First-principles data

DFT-r2SCAN predicts that Ag2NiCr2Se6 [C2/m] (remark: may be too low, without LO-TO splitting) has a highest phonon frequency of 282 cm-1.
DFT-r2SCAN predicts that monoclinic STO [P21/m] has a highest phonon frequency of 903 cm-1, a highest longitudinal phonon frequency at gamma of 903 cm-1, a mean phonon frequency of 348 cm-1, a Debye temperature of the mean phonon frequency of 668 K, a widest phonon gap of 0 cm-1 and a zero point energy of 64.8 meV/atom. Experiment gives SrTiO3 (Pm-3m) a Debye temperature of 515 K (from heat capacity below 9 K, on a single crystal).
r²SCAN+rVV10 predicts that orthorhombic mercury selenide [Pnma] has a highest phonon frequency of 197 cm-1.
DFT-r2SCAN predicts that orthorhombic Ag2CdSiSe2S2 [Fmm2] has a highest phonon frequency of 498 cm-1, a highest longitudinal phonon frequency at gamma of 498 cm-1, a mean phonon frequency of 176 cm-1, a Debye temperature of the mean phonon frequency of 337 K, a widest phonon gap of 73 cm-1 and a zero point energy of 32.6 meV/atom.
DFT-r2SCAN gives hexagonal ScAlCO [P63mc] a highest phonon frequency of 829 cm-1, a mean phonon frequency of 424 cm-1, a Debye temperature of the mean phonon frequency of 814 K, a widest phonon gap of 24 cm-1, a zero point energy of 78.9 meV/atom and an isochoric specific heat at 298 K of 0.704 J/(g K).
DFT-r2SCAN gives triclinic RbScHBP2O9 [P-1] a highest phonon frequency of 3712 cm-1, a highest longitudinal phonon frequency at gamma of 3712 cm-1, a mean phonon frequency of 597 cm-1, a Debye temperature of the mean phonon frequency of 1145 K, a widest phonon gap of 2424 cm-1 and a zero point energy of 111.0 meV/atom.
r²SCAN+U gives rhombohedral GaAl2VO6 [R3] a highest phonon frequency of 783 cm-1, a highest longitudinal phonon frequency at gamma of 783 cm-1, a mean phonon frequency of 437 cm-1, a Debye temperature of the mean phonon frequency of 837 K, a widest phonon gap of 14 cm-1 and a zero point energy of 81.2 meV/atom.
r²SCAN+rVV10 predicts that BiMnSe2Br [Pnma] has a highest phonon frequency of 228 cm-1, a highest longitudinal phonon frequency at gamma of 228 cm-1, a mean phonon frequency of 116 cm-1, a Debye temperature of the mean phonon frequency of 222 K, a widest phonon gap of 0 cm-1 and a zero point energy of 21.5 meV/atom.
DFT-r2SCAN predicts that hexagonal Y5Ge3 [P63/mcm] has a highest phonon frequency of 215 cm-1, a mean phonon frequency of 135 cm-1, a Debye temperature of the mean phonon frequency of 260 K, a widest phonon gap of 0 cm-1, a zero point energy of 25.2 meV/atom and an isochoric specific heat at 298 K of 0.290 J/(g K). Experiment gives Y5Ge3 (P63/mcm) a Debye temperature of 175 K (characteristic temperature).
r²SCAN+rVV10 gives orthorhombic SrCaMgSbAs [Cmc21] a highest phonon frequency of 320 cm-1, a highest longitudinal phonon frequency at gamma of 305 cm-1, a mean phonon frequency of 149 cm-1, a Debye temperature of the mean phonon frequency of 286 K, a widest phonon gap of 12 cm-1 and a zero point energy of 27.7 meV/atom.
DFT-r2SCAN gives trigonal BaGaGeH [P3m1] a highest phonon frequency of 1305 cm-1, a highest longitudinal phonon frequency at gamma of 1287 cm-1, a mean phonon frequency of 347 cm-1, a Debye temperature of the mean phonon frequency of 665 K, a widest phonon gap of 623 cm-1 and a zero point energy of 64.5 meV/atom.
r²SCAN+rVV10 gives Mn2HfSe6 [C2/m] (remark: may be too low, without LO-TO splitting) a highest phonon frequency of 288 cm-1.
DFT-r2SCAN gives KSb(PO4)2 [R-3] a highest phonon frequency of 1289 cm-1, a highest longitudinal phonon frequency at gamma of 1289 cm-1, a mean phonon frequency of 479 cm-1, a Debye temperature of the mean phonon frequency of 918 K, a widest phonon gap of 248 cm-1 and a zero point energy of 89.0 meV/atom.
DFT-r2SCAN gives orthorhombic Bi2ZrF11 [Ibam] (remark: has imaginary modes; may be too low, without LO-TO splitting) a highest phonon frequency of 574 cm-1.
DFT-r2SCAN gives half-Heusler VFeSb (remark: may be too low, without LO-TO splitting) a highest phonon frequency of 301 cm-1.
DFT-r2SCAN gives orthorhombic Ag5BiSe4 [Immm] (remark: has imaginary modes; may be too low, without LO-TO splitting) a highest phonon frequency of 178 cm-1.
DFT-r2SCAN predicts that V3S4 [P63/m] (remark: may be too low, without LO-TO splitting) has a highest phonon frequency of 385 cm-1.
DFT-r2SCAN predicts that Sr6AlIr2O12 [C2/m] (remark: may be too low, without LO-TO splitting) has a highest phonon frequency of 799 cm-1.
r²SCAN+rVV10 predicts that rhombohedral Bi2Ge2Te5 [R3m] has a highest phonon frequency of 183 cm-1, a mean phonon frequency of 93 cm-1, a Debye temperature of the mean phonon frequency of 179 K, a widest phonon gap of 0 cm-1, a zero point energy of 17.3 meV/atom and an isochoric specific heat at 298 K of 0.183 J/(g K).
DFT-r2SCAN predicts that monoclinic Ca2RhSnO6 [P21/c] (remark: may be too low, without LO-TO splitting) has a highest phonon frequency of 703 cm-1.
DFT-r2SCAN gives trigonal AgAuF6 [P312] a highest phonon frequency of 595 cm-1, a highest longitudinal phonon frequency at gamma of 595 cm-1, a mean phonon frequency of 249 cm-1, a Debye temperature of the mean phonon frequency of 478 K, a widest phonon gap of 174 cm-1 and a zero point energy of 46.4 meV/atom.
r²SCAN+rVV10 predicts that monoclinic MnHfSe4 [P2/m] (remark: may be too low, without LO-TO splitting) has a highest phonon frequency of 274 cm-1.
r²SCAN+U gives monoclinic Ba2Ni3F10 [C2/m] a highest phonon frequency of 523 cm-1, a highest longitudinal phonon frequency at gamma of 523 cm-1, a mean phonon frequency of 247 cm-1, a Debye temperature of the mean phonon frequency of 473 K, a widest phonon gap of 0 cm-1 and a zero point energy of 45.9 meV/atom.
DFT-r2SCAN gives orthorhombic ZnPd2PtO6 [Cmmm] (remark: may be too low, without LO-TO splitting) a highest phonon frequency of 770 cm-1.